DFT results

HSEsol predicts that monoclinic ordered Cd₀.₅Zn₀.₅Te₀.₇₅Se₀.₁₈₇₅S₀.₀₆₂₅ (C2) has a magnetic moment of 0.00 μB per atom.
HSE06+BSE gives rhombohedral potassium nitrate (KNO₃) (R3m) a binding energy Eb of the lowest-energy direct exciton of 4.380 eV.
Measurements on GeTe (rhombohedral, R3m) find a bulk modulus of 38.7 GPa (ceramic, 300 K, derived from ultrasonic sound velocities). r²SCAN+rVV10 predicts that GeTe (Cmcm) has a pressure coefficient of the band gap dE_g/dP of -155 meV/GPa, a calculated derivative of the band gap with respect to ln V of 4.29 eV and an incompressibility K of 27.8 GPa.
r²SCAN with HSE06 band edges gives V on Ti's site in Ti2O(PO4)2 (P-1) (site 2i at 0.14 0.38 0.31) an unpaired-electron count n_unp at a net charge of +1 of 0.00, an unpaired-electron count n_unp at a net charge of 0 of 1 and an unpaired-electron count n_unp at a net charge of -1 of 2.
HSE06+D3(BJ) predicts that orthorhombic MoW₂ZrSe₈ (Pmm2) has an electronic DOS in a window of about ±0.4 eV centered on the Fermi energy of 0.167 states/eV per atom.
DFT-r2SCAN gives LuCuSi (P63mc) a lowest zone-center optical phonon frequency (negative if imaginary) of 98.90 cm⁻¹.
DFT-r2SCAN predicts that the (112) surface of Mn4BeB3 (Imm2) has a surface energy σ of 2.38 J/m^2.
AM05 gives monoclinic FeMnCa₄N₄ (Cm) (remark: not the ground state) an electronic DOS in a window of about ±0.4 eV centered on the Fermi energy of 0.498 states/eV per atom, a spin polarisation of the electronic states near the Fermi level of 22.19 % and a highest spin moment of any atom of 1.611 Bohr magnetons.